Computed values

| Formula | Symmetry | Case | Theory | Remark | Result | lab value |
|---|---|---|---|---|---|---|
| B1 NSc | - | scandium-site holmium, growth conditions most conducive to defect formation | r²SCAN with HSE06 band edges | - | formation energy with Fermi level at valence band top (charge 0) 0.53 eV | - |
| halite (ClNa) | - | - | r²SCAN+rVV10 | - | energy of formation -2.15 eV per atom | formation enthalpy = -411 kJ/mol (298 K, thermochemical table) |
| V3B4(110) deposited on BaSnO3(100), coincidence cell 2 | - | - | r²SCAN+rVV10 | this method failed a lab check: work of separation | work of separation 2.48 J/m² | - |
| β-CrHgO4 | - | neutral chromium vacancy, Cr-rich chemical potentials | r2SCAN | - | change of net moment 0.0 μB | - |
| B2H13MgN3 | P21/c, monoclinic | - | r²SCAN+rVV10 | - | energy above hull 13 meV/atom; cohesive energy 3.54 eV/atom; density 1.13 g/cm³ | - |
| AsMoP | Pmc21, orthorhombic | (1+1) SL | r2SCAN | - | energy of formation -0.38 eV per atom | - |
| kesterite BeCu2Se4Sn | - | negative charge carriers (e⁻) | r²SCAN + spin-orbit coupling | The undoped crystal's own electrons and holes change the coefficient by 10 μV/K or more up to 10¹⁸ per cm³ at 600 K and up to 10¹⁹ at 900 K, and the second set's often at heavier doping and lower temperature too. Those values hang on the gap, and on giving electrons and holes the same relaxation time. r2SCAN usually makes a gap too narrow. HSE06 gives these bands a gap of 1.12 eV | highest power factor over relaxation time (with a coefficient of at least 100 microvolt per K, 300 K) 4.9 ×10¹⁰ W/(m K² s) | - |
| Co2MoTa3 | Fmm2, orthorhombic | - | r2SCAN | - | elastic constant (C44) 91.7 GPa; elastic constant (C55) 92.0 GPa; elastic constant (C66) 97.3 GPa | - |
| O9P3Sn | P312, trigonal | - | r2SCAN | - | computed band gap 3.81 eV | - |
| Fe14CoGe | Cmmm | - | r2SCAN | - | bulk modulus 174 GPa | - |
| amorphous HfAlSiOxNy (Hf:Al:Si = 65:20:15, O:N = 50:50) | - | - | r²SCAN+rVV10 | a learned potential made the glass; this method failed its lab check; its conductivities tend to be low | Allen-Feldman thermal conductivity (600 K) 0.933 W/(m K) | - |
| CNNb2Ru2 | Imma, orthorhombic | - | GAM | - | density of states within about 0.4 eV of the Fermi level 0.692 states/eV per atom | - |
| K2Ag2NpSe4 | C2/m | - | r²SCAN+rVV10 | - | mean electron mass 6.80 electron masses | - |
| Cu(SO2)2(PF6)2 | Fdd2 | - | r2SCAN | - | mean Bader basin volume (Cu) 9.3 Å³; mean Bader basin volume (P) 2.2 Å³; mean Bader basin volume (S) 14.7 Å³; mean Bader basin volume (O) 16.8 Å³; mean Bader basin volume (F) 14.0 Å³ | - |
| K2P2Th | P-3m1, trigonal | - | HSE06 | - | computed least direct gap 1.93 eV; computed band gap with spin-orbit coupling 1.67 eV; computed least direct gap with spin-orbit coupling 1.91 eV | - |
| 2H-S2Sn | - | - | the RPA on parting layers (on PBEsol's orbitals, with r²SCAN+rVV10's spacing and relaxation) | - | exfoliation energy by the RPA 15.8 meV/Å² | - |
| AlIn2Ir2NiTi3 | Amm2, orthorhombic | - | PET-OMat-S (machine-learned potential) | without LO-TO splitting | top optical phonon 358 cm⁻¹ | - |
| BBe2F2KO3 | R-3c, rhombohedral | - | r2SCAN | - | mean phonon frequency (K) 113 cm-1; mean phonon frequency (Be) 711 cm-1; mean phonon frequency (B) 941 cm-1; mean phonon frequency (O) 573 cm-1; mean phonon frequency (F) 275 cm-1 | - |
| CaNi(SO4)2 | C2/m | - | r²SCAN+U | - | energy above hull 15 meV/atom; density 3.32 g/cm³ | - |
| RbPCl6 | C2/m | - | HSE06 | - | volume 30.9 Å³ per atom | - |
| F9K5Pu | Cmc21, orthorhombic | - | r²SCAN+U | - | sizes of spin moments (with spin-orbit coupling, Pu) 3.41 μB; net spin moment (with spin-orbit coupling) 3.85 μB per formula unit | - |
| CuGe2Sc | Cmcm, orthorhombic | - | r2SCAN | - | electrons per atom (filled shells, Sc 3d) 1.9; band centre from the Fermi level (filled shells, Sc 3d) -2.20 eV; electrons per atom (filled shells, Cu 3d) 9.7; band centre from the Fermi level (filled shells, Cu 3d) -4.21 eV; electrons per atom (filled shells, Ge 4s) 1.4; band centre from the Fermi level (filled shells, Ge 4s) -9.27 eV | - |
| B4HfY | P-3m1, trigonal | hafnium-site titanium, 1 in every 9 substituted | r²SCAN+SOC | - | density of states within about 0.4 eV of the Fermi level 0.219 states/eV per atom | - |
| HNa2PZn | P21/m, monoclinic | - | r2SCAN | - | nearest neighbours (Zn–H) 1.72 Å; nearest neighbours (Zn–P) 2.40 Å; nearest neighbours (Na–H) 2.53 Å | - |